First-principles data

| Compound | Symmetry | experiment | Theory | Remark | Result |
|---|---|---|---|---|---|
| K2P2S6 | Immm | - | r2SCAN+rVV10 with independent particles and HSE06's gap | - | ion-clamped dielectric constant within the independent-particle approximation (IPA) 4.44; difference in optical absorption threshold between polarizations 0.37 eV; photovoltaic efficiency limit for an absorber thickness of 500 nm 6.1 %; optical absorption coefficient α at 589 nm 0.00 per μm |
| CaAuSb | F-43m | - | DFT-PBEsol | without LO-TO splitting | highest-frequency Γ mode without LO–TO splitting 198 1/cm |
| MgBeSe2 | I-42d | - | r2SCAN+rVV10 | - | phonon-renormalised electron mass (Fröhlich polaron) 0.431 m_0; dimensionless Fröhlich parameter α (electrons) 0.70; Fröhlich polaron binding energy for electrons 36.7 meV; Fröhlich polaron coupling constant αh of valence-band holes 1.06; Fröhlich polaron binding energy for holes 55.7 meV; mean longitudinal optical phonon energy ħω_LO 52 meV |
| Li8PbO6 | R-3 | - | DFT-r2SCAN | - | crystallographic density Dx 4.33 g cm⁻³; signed distance to the hull of all other phases (positive above) -7 meV/atom; atomization energy per atom 4.01 eV/atom |
| LuCo4B4 | P42/n | - | a learned potential, quasi-harmonic to first order, on a structure that the potential relaxed and DFT didn't | - | direction-averaged linear CTE at 300 K (MLIP) 7.1 ×10⁻⁶ K⁻¹; mean αL (ML potential, 300–1000 K) 8.6 ×10⁻⁶ K⁻¹; average Grüneisen parameter at 300 K from a machine-learning potential 1.46; αV KT (300 K, ML potential) 4.58 MPa/K; a-axis CTE at 300 K (MLIP) 7.3 ×10⁻⁶ K⁻¹; coefficient of thermal expansion in the b direction at 300 K calculated with a machine learning interatomic potential 7.3 ×10⁻⁶ K⁻¹ |
| Cs3GaF6 | Fm-3m | - | r2SCAN+rVV10 | - | ΔEf -3.1 eV/atom |
| spinel Co3O4 | - | ordered moment 3.02 μB (normal spinel, for Co) | r2SCAN+U | - | maximum local magnetic moment 2.45 Bohr magnetons; volume magnetization μ0M 0.00 T; magnetic energy difference ΔE = E_other − EFM (lowest-energy other order) -17 meV per magnetic atom |
| ordered Cd0.5Hg0.5S | R3m | - | DFT-PBEsol | doubtful | mean linear thermal expansivity at 300 K 3.543 ×10⁻⁶ K⁻¹ |
| NbTiCN | P3m1 | - | DFT-PBE | doubtful: it includes the strain energy of another functional's geometry | ΔEf -0.8 eV/atom |
| CoBe3 | Pmmn | - | DFT-r2SCAN | - | calculated bandgap energy 0.0 eV |
| Tl3Cr4F13 | I4/mmm | - | DFT-r2SCAN | - | crystallographic density Dx 6.39 g cm⁻³; signed distance to the hull of all other phases (positive above) 125 meV/atom; atomization energy per atom 4.15 eV/atom |
| Na3MoCl6 | P-31c | - | r2SCAN+rVV10 | - | ΔEf -1.8 eV/atom |
| Cd2PI | I-42d | - | r2SCAN+rVV10 | - | net spin moment 0.0 μB/atom |
| KTh2Te6 | Amm2 | - | PBEsol, fully quasi-harmonic | - | PBEsol orientation-averaged coefficient of linear thermal expansion α at 300 K in the full quasiharmonic approximation 20.2 ×10⁻⁶ K⁻¹ |
| CoCuBe2 | P4/mmm | - | PBEsol with the coupling to phonons | - | linear specific heat coefficient 4.33 mJ/(mol K²) |
| Au | Fm-3m | shear modulus 27 GPa (fcc), Young's modulus 81 GPa (hard), C11 187 GPa (single crystal, 298 K), C12 163.1 GPa (fcc, 298 K), C44 42.1 GPa (cubic, single crystal), Poisson's ratio 0.42 (fcc, as drawn) | EAM (force field) | - | isotropic shear modulus μ (Hill approximation) 30.60 GPa; Young's modulus (Voigt–Reuss–Hill average) 86.87 GPa; elastic tensor component C11 202.4 GPa; elastic tensor component C12 169.4 GPa; elastic tensor component C44 46.19 GPa; Poisson's ratio (Hill) 0.420 |
| solid solution of 25 mol% MoS2 in WS2, Ta-doped at a level of 10^16.8 cm⁻³, grown under hydrogen (10^−4 bar, 800 °C, anion share 1) and thermally annealed at 675 °C | - | - | r2SCAN | hydrogen from H2 or its compound with the anion, whichever gives it the lower chemical potential; in holes, at the solubility limit | log10 doping limit (cm⁻³) 20.34 |
| CdInAlTe4 | I-4 | - | DD-RSH-CAM with spin-orbit coupling | - | calculated DD-RSH-CAM Eg(min. direct) − Eg(fundamental) 0.03 eV |
| MgTiSb2O6 | R3m | - | DFT-HSE06 | - | calculated min. direct gap 4.22 eV; calculated band gap in the presence of spin-orbit coupling 4.08 eV |
| LuCl3 | R-3 | LuCl3 (C2/m): formation enthalpy -227.8 kcal/mol (298 K, solution calorimetry) | DFT-PBE | - | ΔEf -2.3 eV/atom |
| K2BaSnTe4 | I-42m | - | G0W0 with spin-orbit coupling | - | calculated bandgap energy 2.0 eV |
| PbCdSnTe3 | Cm | - | DFT-PBE | - | calculated bandgap energy 0.0 eV |
| MnFePt2 | P4/mmm | - | r2SCAN+rVV10 | - | net spin moment 0.0 μB/atom |
| HfWCN | P3m1 | - | MACE-MPA-0 (machine-learned potential) | - | atomic volume 11 Å^3/atom |
| SrPb2F6 | Immm | - | a fit to the RPA's screening (on r2SCAN's bands) | - | inverse screening length μ 1.31 Å⁻¹ |
| Ni2FeO6 | P-31m | - | r2SCAN+U | - | maximum local magnetic moment 1.91 Bohr magnetons; volume magnetization μ0M 0.00 T; magnetic energy difference ΔE = E_other − EFM (lowest-energy other order) -2.2 meV per magnetic atom |
| Mg3PoSe2 | Cmc21 | - | r2SCAN+rVV10 | - | ΔEf -1.2 eV/atom |
| beta-TeO3 | - | - | r2SCAN, of the electrons alone | - | optical anisotropy Δn 0.112; refractive index n 2.129 |
| KHg2ScO4 | C2/m | - | DFT-r2SCAN | - | phonon-renormalised electron mass (Fröhlich polaron) 0.708 m_0; dimensionless Fröhlich parameter α (electrons) 1.62; Fröhlich polaron binding energy for electrons 89.8 meV; Fröhlich polaron coupling constant αh of valence-band holes 2.80; Fröhlich polaron binding energy for holes 158.0 meV |
| CsCdCl3 | P63/mmc | - | r2SCAN+rVV10 | - | crystallographic density Dx 3.98 g cm⁻³; signed distance to the hull of all other phases (positive above) 7 meV/atom; atomization energy per atom 3.07 eV/atom |
| ScAuAl | P63mc | - | DFT-PBEsol | - | ΔEf -0.8 eV/atom |
| Cs2La3YCl14 | Cmcm | - | DFT-r2SCAN | - | calculated min. direct gap 4.26 eV |